DFT results

Calculations on Cs2RbHgCl5 (Cmc2_1) with r2SCAN+rVV10 yield a calculated direct gap Eg^dir of 2.57 eV and a calculated band gap with SOC of 2.47 eV. Experiment gives Ag2WO4 (Fd-3m) a band gap of 3.21 eV (powder, diffuse reflectance). With HSE06, we obtain for gamma-silver tungsten oxide (Fd-3m) a calculated direct gap Eg^dir of 3.31 eV, a calculated band gap with SOC of 3.22 eV and a calculated direct gap Eg,dir with spin-orbit coupling included of 3.22 eV. With HSE06, we obtain for SrLaCoMnO6 (Cm) a calculated direct gap Eg^dir of 2.53 eV. Calculations on BiCu3Co4O12 (Im-3) with HSE06 yield a calculated direct gap Eg^dir of 1.87 eV, a calculated band gap with SOC of 1.69 eV and a calculated direct gap Eg,dir with spin-orbit coupling included of 1.84 eV. Calculations on uranyl pyrovanadate (U2V2O11) (P2_1/c) with HSE06 yield a calculated direct gap Eg^dir of 4.27 eV, a calculated band gap with SOC of 3.94 eV and a calculated direct gap Eg,dir with spin-orbit coupling included of 3.99 eV. Calculations on Ba3Al2Bi4 (C2/c) with HSE06 yield a calculated direct gap Eg^dir of 0.80 eV, a calculated band gap with SOC of 0.30 eV and a calculated direct gap Eg,dir with spin-orbit coupling included of 0.34 eV. Calculations on cobalt difluoride (CoF2) (Fm-3m) with HSE06 yield a calculated direct gap Eg^dir of 5.78 eV. Calculations on Sr2FePaO6 (Fm-3m) with HSE06 yield a calculated direct gap Eg^dir of 3.67 eV and a calculated band gap with SOC of 3.41 eV.